In the lab, VB2 (P6/mmm) shows a volume of 7.93 Å³/atom (295 K, diffraction). With DFT (PBEsol), we obtain for AlB2-type VB2 [#191] a volume of 7.7 Å3/atom.
With DFT (r2SCAN), we obtain for Mg3(BO3)2 [Pnnm] (remark: without LO-TO splitting) a highest phonon wavenumber at q = 0 (without LO–TO splitting) of 1327 1/cm.
With DFT (r2SCAN), we obtain for CuHg4 [Im-3m] a volume of 23.6 Å3/atom.
In experiments on PbTe (Fm-3m), the bulk modulus is 45.6 GPa (rock salt, 0 K, ultrasonic wave velocity in single crystal). Calculations on rock-salt PbTe [Fm-3m] with DFT (PBE) yield a K_0 of 39 GPa.
Calculations on Sc3ZrIn2N2 [#156] with linear response in PBEsol yield a λ of 0.30.
With r²SCAN+rVV10, we obtain for hexagonal LaBr3 [#176] a lowest optical phonon frequency of 74 1/cm and a maximum phonon frequency ω_max of 189 1/cm.
Calculations on Ra2LaTaO6 [#12] with DFT (r2SCAN) yield a volume of 16.8 Å3/atom.
Calculations on K2Ni2CrF9 [#99] with DFT (PBE) yield a ρ_calc of 3.59 g/cm^3, an energy relative to competing phases of 54 meV atom⁻¹, a cohesive energy of 4.13 eV per atom and a total DOS at the Fermi energy of 0.15 per eV per atom.